1. rhombohedral Cd2HgZnS4 (R3m), ε_[1-100] = +3%, uniaxial: evGW0@r²SCAN calculated band gap 1.48 eV
2. orthorhombic RuRhPtAl3 (Amm2), (001) in-plane biaxial strain of +1.5%: r2SCAN meta-GGA calculated band gap 0.00 eV
3. orthorhombic Pb3Cd2Se2Te3 (Immm): r2SCAN meta-GGA calculated band gap 0.44 eV
4. orthorhombic Tl2Ba2CuO6 (Cmce): r2SCAN meta-GGA calculated band gap 0.00 eV
5. rhombohedral CsK2CeF6 (R3): HSE06 hybrid DFT calculated band gap 3.80 eV
6. triclinic C14H14N4O4 (P-1), ε_biax = +3% in the (001) plane, all other strains zero: HSE06+D3(BJ) calculated band gap 3.15 eV
7. FeSi-type RuSi (P2_13): HSE06 hybrid DFT calculated band gap 0.74 eV [experiment: band gap = 0.26 eV (electrical transport)]
8. FrCuGaF6 (Imma): HSE06 hybrid DFT calculated band gap 4.53 eV